Simulation summary

monoclinic MnWO4 (#13) by HSE06 hybrid DFT => Young's modulus E from the HSE06 hybrid functional 132 GPa, modulus of rigidity from HSE06 49 GPa, bulk modulus calculated with the HSE06 hybrid functional 134 GPa, specific modulus 18.3 GPa cm³/g; vs experiment: bulk modulus = 131 GPa (single crystal, high-pressure single-crystal diffraction of Macavei and Schulz)
Ti5O9 (P-1) by HSE06 hybrid DFT => Young's modulus E from the HSE06 hybrid functional 231 GPa, modulus of rigidity 89.1 GPa, bulk modulus calculated with the HSE06 hybrid functional 187 GPa